DFT results

At the PBEsol+DMFT at 600 K, paramagnetic level, the potassium palladium fluoride KPdF₃ (No. 62) (double counting: following, kelvin: 600) shows a DMFT gap in the paramagnetic phase of 3.7 eV, a largest long-time local moment (z component, paramagnetic DMFT) of 1.8 Bohr magnetons and a largest equal-time local moment along one axis in DMFT of 1.88 Bohr magnetons.

At the PBEsol+DMFT at 600 K with a fixed double counting, paramagnetic level, the iron boride Fe₄B (No. 127) (double counting: fixed, kelvin: 600) shows a DMFT gap in the paramagnetic phase of 0.0 eV, a long-time μ_loc (DMFT) of 2.2 Bohr magnetons and an instantaneous on-site magnetic moment m_inst (DMFT) of 2.57 Bohr magnetons.

According to PBEsol+DMFT at 600 K with a fixed double counting, paramagnetic, the vanadium arsenide VAs (No. 194) (double counting: fixed, kelvin: 600) has a DMFT gap in the paramagnetic phase of 0.0 eV, a DMFT mass renormalization of 2.2, a DMFT-calculated electronic heat capacity coefficient per f.u. of 12.3 mJ/(mol K²), a largest long-time local moment (z component, paramagnetic DMFT) of 0.9 Bohr magnetons and a largest equal-time local moment along one axis in DMFT of 2.09 Bohr magnetons. Measurements on VAs (Pnma) find a band gap of 0 eV (metallic, no gap).

At the PBEsol+DMFT at 600 K with a fixed double counting, paramagnetic level, the lithium iron oxide Li₉Fe₅O₁₄ (No. 2) (double counting: fixed, kelvin: 600) shows a DMFT gap in the paramagnetic phase of 0.0 eV, a largest long-time local moment (z component, paramagnetic DMFT) of 3.8 Bohr magnetons and a largest equal-time local moment along one axis in DMFT of 3.94 Bohr magnetons.

At the PBEsol+DMFT at 600 K with a fixed double counting, paramagnetic level, the barium nickel sulfide BaNi₂S₂ (No. 139) (double counting: fixed, kelvin: 600) shows a DMFT gap in the paramagnetic phase of 0.0 eV, a largest long-time local moment (z component, paramagnetic DMFT) of 0.8 Bohr magnetons and a largest equal-time local moment along one axis in DMFT of 1.03 Bohr magnetons.

At the PBEsol+DMFT at 600 K, paramagnetic level, the zinc cobalt manganese oxide ZnCo₂MnO₄ (No. 6) (double counting: following, kelvin: 600) shows a DMFT gap in the paramagnetic phase of 2.3 eV, a largest long-time local moment (z component, paramagnetic DMFT) of 4.8 Bohr magnetons and a largest equal-time local moment along one axis in DMFT of 4.82 Bohr magnetons.

According to PBEsol+DMFT at 600 K, paramagnetic, LaFeAsO (P4/nmm) (double counting: following, kelvin: 600) has a DMFT gap in the paramagnetic phase of 0.0 eV, a largest long-time local moment (z component, paramagnetic DMFT) of 2.9 Bohr magnetons and a largest equal-time local moment along one axis in DMFT of 3.09 Bohr magnetons.

According to PBEsol+DMFT at 600 K with a fixed double counting, paramagnetic, Co2Ni5Si (I4/mmm) (double counting: fixed, kelvin: 600) has a DMFT gap in the paramagnetic phase of 0.0 eV, a DMFT mass renormalization of 2.3, a DMFT-calculated electronic heat capacity coefficient per f.u. of 104.8 mJ/(mol K²), a largest long-time local moment (z component, paramagnetic DMFT) of 1.1 Bohr magnetons and a largest equal-time local moment along one axis in DMFT of 1.69 Bohr magnetons.

At the PBEsol+DMFT at 600 K with no U on the anions, paramagnetic level, the strontium chromium ruthenium oxide Sr₃CrRuO₇ (No. 107) (double counting: following, kelvin: 600) shows a DMFT gap in the paramagnetic phase of 0.0 eV, a largest long-time local moment (z component, paramagnetic DMFT) of 2.6 Bohr magnetons and a largest equal-time local moment along one axis in DMFT of 2.84 Bohr magnetons.

According to PBEsol+DMFT at 600 K, paramagnetic, the rubidium iron fluoride RbFeF₄ (No. 189) (double counting: following, kelvin: 600) has a DMFT gap in the paramagnetic phase of 5.4 eV, a largest long-time local moment (z component, paramagnetic DMFT) of 4.8 Bohr magnetons and a largest equal-time local moment along one axis in DMFT of 4.82 Bohr magnetons.

At the PBEsol+DMFT at 600 K with a fixed double counting, paramagnetic level, the cesium barium iron arsenide CsBaFe₄As₄ (No. 123) (double counting: fixed, kelvin: 600) shows a DMFT gap in the paramagnetic phase of 0.0 eV, a DMFT mass renormalization of 3.1, a DMFT-calculated electronic heat capacity coefficient per f.u. of 77.9 mJ/(mol K²), a largest long-time local moment (z component, paramagnetic DMFT) of 1.5 Bohr magnetons and a largest equal-time local moment along one axis in DMFT of 2.26 Bohr magnetons. Experiment gives CsBaFe4As4 (phase not stated) a band gap of 0 eV (a metal, no gap).

According to PBEsol+DMFT at 600 K with U = 4 eV, paramagnetic, Ba₂Bi₂CaMn₂O₂ (No. 139) (u: 4.0, double counting: following, kelvin: 600) has a DMFT gap in the paramagnetic phase of 0.7 eV, a largest long-time local moment (z component, paramagnetic DMFT) of 4.6 Bohr magnetons and a largest equal-time local moment along one axis in DMFT of 4.68 Bohr magnetons.

According to PBEsol+DMFT at 600 K with U = 5.5 eV, paramagnetic, the manganese fluoride MnF₃ (No. 148) (u: 5.5, double counting: following, kelvin: 600) has a DMFT gap in the paramagnetic phase of 3.8 eV, a largest long-time local moment (z component, paramagnetic DMFT) of 4.8 Bohr magnetons and a largest equal-time local moment along one axis in DMFT of 4.84 Bohr magnetons.

At the PBEsol+DMFT at 600 K, paramagnetic level, the aluminum vanadium oxide AlV₂O₄ (No. 141) (double counting: following, kelvin: 600) shows a DMFT gap in the paramagnetic phase of 0.0 eV, a DMFT mass renormalization of 5.9, a DMFT-calculated electronic heat capacity coefficient per f.u. of 79.8 mJ/(mol K²), a largest long-time local moment (z component, paramagnetic DMFT) of 2.2 Bohr magnetons and a largest equal-time local moment along one axis in DMFT of 2.48 Bohr magnetons.

At the PBEsol+DMFT at 1200 K, paramagnetic level, CoTeO3 (Pnma) (double counting: following, kelvin: 1200) shows a DMFT gap in the paramagnetic phase of 3.5 eV, a largest long-time local moment (z component, paramagnetic DMFT) of 2.9 Bohr magnetons and a largest equal-time local moment along one axis in DMFT of 2.90 Bohr magnetons.

At the PBEsol+DMFT at 600 K, paramagnetic level, the cesium nickel oxide CsNiO₂ (No. 12) (double counting: following, kelvin: 600) shows a DMFT gap in the paramagnetic phase of 1.5 eV, a largest long-time local moment (z component, paramagnetic DMFT) of 1.1 Bohr magnetons and a largest equal-time local moment along one axis in DMFT of 1.35 Bohr magnetons.

According to PBEsol+DMFT at 600 K, paramagnetic, Cu₃Ni₂O₆Sb (No. 12) (double counting: following, kelvin: 600) has a DMFT gap in the paramagnetic phase of 1.3 eV, a largest long-time local moment (z component, paramagnetic DMFT) of 1.9 Bohr magnetons and a largest equal-time local moment along one axis in DMFT of 1.92 Bohr magnetons.

At the PBEsol+DMFT at 600 K with a fixed double counting, paramagnetic level, the iron boride Fe₅B (No. 63) (double counting: fixed, kelvin: 600) shows a DMFT gap in the paramagnetic phase of 0.0 eV, a long-time μ_loc (DMFT) of 1.9 Bohr magnetons and an instantaneous on-site magnetic moment m_inst (DMFT) of 2.39 Bohr magnetons.

According to PBEsol+DMFT at 600 K, paramagnetic, the barium strontium molybdenum oxide BaSrMo₂O₆ (No. 123) (double counting: following, kelvin: 600) has a DMFT gap in the paramagnetic phase of 0.0 eV, a DMFT mass renormalization of 1.6, a DMFT-calculated electronic heat capacity coefficient per f.u. of 16.6 mJ/(mol K²), a largest long-time local moment (z component, paramagnetic DMFT) of 0.6 Bohr magnetons and a largest equal-time local moment along one axis in DMFT of 1.80 Bohr magnetons.

At the PBEsol+DMFT at 600 K with a fixed double counting, paramagnetic level, the lanthanum cobalt silicide LaCoSi (No. 129) (double counting: fixed, kelvin: 600) shows a DMFT gap in the paramagnetic phase of 0.0 eV, a DMFT mass renormalization of 1.6, a DMFT-calculated electronic heat capacity coefficient per f.u. of 11.6 mJ/(mol K²), a largest long-time local moment (z component, paramagnetic DMFT) of 0.3 Bohr magnetons and a largest equal-time local moment along one axis in DMFT of 1.43 Bohr magnetons.

At the PBEsol+DMFT at 600 K with a fixed double counting, paramagnetic level, the vanadium chromium boride VCrB₂ (No. 38) shows a DMFT gap in the paramagnetic phase of 0.0 eV, a DMFT mass renormalization of 1.2, a DMFT-calculated electronic heat capacity coefficient per f.u. of 6.9 mJ/(mol K²), an instantaneous on-site magnetic moment m_inst (DMFT) of 1.87 Bohr magnetons and a long-time μ_loc (DMFT) of 0.1 Bohr magnetons.

At the PBEsol+DMFT at 600 K with a fixed double counting, paramagnetic level, the titanium iron cobalt germanide TiFeCoGe (No. 216) (double counting: fixed, kelvin: 600) shows a DMFT gap in the paramagnetic phase of 0.0 eV, a DMFT mass renormalization of 2.0, a DMFT-calculated electronic heat capacity coefficient per f.u. of 29.1 mJ/(mol K²), a largest long-time local moment (z component, paramagnetic DMFT) of 0.7 Bohr magnetons and a largest equal-time local moment along one axis in DMFT of 1.76 Bohr magnetons.

At the PBEsol+DMFT at 600 K with a fixed double counting, paramagnetic level, the manganese cobalt arsenide MnCoAs (No. 216) (double counting: fixed, kelvin: 600) shows a DMFT gap in the paramagnetic phase of 0.0 eV, a largest long-time local moment (z component, paramagnetic DMFT) of 3.3 Bohr magnetons and a largest equal-time local moment along one axis in DMFT of 3.52 Bohr magnetons.

According to PBEsol+DMFT at 600 K with a fixed double counting, paramagnetic, V3Mn6AlSi2 (Immm) (double counting: fixed, kelvin: 600) has a DMFT gap in the paramagnetic phase of 0.0 eV, a DMFT mass renormalization of 2.1, a DMFT-calculated electronic heat capacity coefficient per f.u. of 67.1 mJ/(mol K²), a largest long-time local moment (z component, paramagnetic DMFT) of 1.0 Bohr magnetons and a largest equal-time local moment along one axis in DMFT of 2.26 Bohr magnetons.

According to PBEsol+DMFT at 600 K, paramagnetic, the rubidium iron fluoride Rb₂FeF₄ (No. 139) (double counting: following, kelvin: 600) has a DMFT gap in the paramagnetic phase of 4.6 eV, a largest long-time local moment (z component, paramagnetic DMFT) of 3.9 Bohr magnetons and a largest equal-time local moment along one axis in DMFT of 3.93 Bohr magnetons.

According to PBEsol+DMFT at 600 K, paramagnetic, the chromium iridium oxide Cr₃IrO₈ (No. 65) (double counting: following, kelvin: 600) has a DMFT gap in the paramagnetic phase of 0.0 eV, a largest long-time local moment (z component, paramagnetic DMFT) of 2.7 Bohr magnetons and a largest equal-time local moment along one axis in DMFT of 2.94 Bohr magnetons.

According to PBEsol+DMFT at 600 K with a fixed double counting, paramagnetic, NiPd₃ intermetallic (No. 221) (double counting: fixed, kelvin: 600) has a DMFT gap in the paramagnetic phase of 0.0 eV, a largest long-time local moment (z component, paramagnetic DMFT) of 0.7 Bohr magnetons and a largest equal-time local moment along one axis in DMFT of 1.07 Bohr magnetons.

At the PBEsol+DMFT at 600 K, paramagnetic level, Cr₂La₂O₃Se₂ (No. 139) (double counting: following, kelvin: 600) shows a DMFT gap in the paramagnetic phase of 0.3 eV, a largest long-time local moment (z component, paramagnetic DMFT) of 3.8 Bohr magnetons and a largest equal-time local moment along one axis in DMFT of 3.88 Bohr magnetons.

At the PBEsol+DMFT at 600 K with a fixed double counting, paramagnetic level, CoTe (P63/mmc) (double counting: fixed, kelvin: 600) shows a DMFT gap in the paramagnetic phase of 0.0 eV, a DMFT mass renormalization of 2.3, a DMFT-calculated electronic heat capacity coefficient per f.u. of 10.0 mJ/(mol K²), a largest long-time local moment (z component, paramagnetic DMFT) of 0.7 Bohr magnetons and a largest equal-time local moment along one axis in DMFT of 1.51 Bohr magnetons.

According to PBEsol+DMFT at 600 K, paramagnetic, the barium chromium ruthenium oxide Ba₂CrRuO₆ (No. 225) (double counting: following, kelvin: 600) has a DMFT gap in the paramagnetic phase of 1.3 eV, a largest long-time local moment (z component, paramagnetic DMFT) of 2.9 Bohr magnetons and a largest equal-time local moment along one axis in DMFT of 3.04 Bohr magnetons.

At the PBEsol+DMFT at 600 K with a fixed double counting, paramagnetic level, the lutetium titanium selenide LuTi₂Se₄ (No. 12) (double counting: fixed, kelvin: 600) shows a DMFT gap in the paramagnetic phase of 0.0 eV, a DMFT mass renormalization of 1.8, a DMFT-calculated electronic heat capacity coefficient per f.u. of 26.2 mJ/(mol K²), a largest long-time local moment (z component, paramagnetic DMFT) of 0.7 Bohr magnetons and a largest equal-time local moment along one axis in DMFT of 1.68 Bohr magnetons.

At the PBEsol+DMFT at 600 K with a fixed double counting, paramagnetic level, the potassium nickel telluride KNi₂Te₂ (No. 139) (double counting: fixed, kelvin: 600) shows a DMFT gap in the paramagnetic phase of 0.0 eV, a DMFT mass renormalization of 1.8, a DMFT-calculated electronic heat capacity coefficient per f.u. of 24.3 mJ/(mol K²), a largest long-time local moment (z component, paramagnetic DMFT) of 0.3 Bohr magnetons and a largest equal-time local moment along one axis in DMFT of 1.02 Bohr magnetons.